PBEsol+U predicts that a sheet of AmOBr (+2.25% biaxial strain in its plane) has a theoretical energy gap of 1.74 eV. WC gives AgAuCs$_6$O$_2$ (space group P$\bar{6}$m2, hexagonal) (remark: doubtful: it includes the strain energy of another functional's geometry) a mixing energy relative to Cs$_3$AuO and Cs$_3$AgO in the P63/mmc structure of 1.037 meV atom⁻¹. DFT (r2SCAN) predicts that CoP$_2$RuSc (space group I$\bar{4}$m2, tetragonal) has a theoretical energy gap of 0.00 eV. r2SCAN+U predicts that orthorhombic LaMnO$_3$ has a logarithmic volume derivative of the magnetic moment of 0.28 and a bulk modulus of 161 GPa. Experimentally, it has a bulk modulus of 108 GPa. TM predicts that the (001) surface of InGaAl2O6 (space group C2/c) (7.8 Å film) has a surface ionization potential (IP) of 6.60 eV. DFT (PBEsol) predicts that LaPO4 (space group I41/a) has a theoretical energy gap of 4.67 eV. When LaPO4 (P21/c) is measured, the band gap is 8.7 eV. DFT (r2SCAN) gives CuNa$_3$O$_3$ (space group P4$_2$/mnm, tetragonal) an electron band mass of 6.90 m_e. r2SCAN with HSE06 band edges gives P on the N site (P$_{N}$) in 4H-AlN (site 2a at 0 0 0.31) a number of singly occupied orbitals in the +3 charge state of 1, a number of singly occupied orbitals in the +2 charge state of 2, a number of singly occupied orbitals in the +1 charge state of 1 and a number of singly occupied orbitals in the 0 charge state of 0.00. DFT (r2SCAN) gives AgF$_{11}$Nb$_2$ (space group Ibam, orthorhombic) a cell volume per atom of 15.2 Å³ per atom. DFT (r2SCAN) gives Ga$_2$MgSc$_4$Zn (space group R$\bar{3}$m, rhombohedral) a V$_{zz}$ at the Mg nucleus of -0.40 ×10²¹ V/m², an EFG asymmetry parameter η at the Mg site of 0.00, a Mg NQCC (absolute value) of 1.94 MHz, a frequency of the uppermost Mg NQR line of 0.581 MHz, a V$_{zz}$ at the Zn nucleus of 1.15 ×10²¹ V/m² and an EFG asymmetry parameter η at the Zn site of 0.00. r2SCAN + SOC gives Ga$_6$LaMn (space group P4/mmm, tetragonal) a local orbital moment on La for spin quantisation along the c axis of -0.002 μ_B. hybrid DFT (HSE06) gives interstitial B (B$_{i}$) diffusion in β-N$_4$Si$_3$ (q = -1) a migration energy barrier along the [0 0 1] direction of 0.90 eV.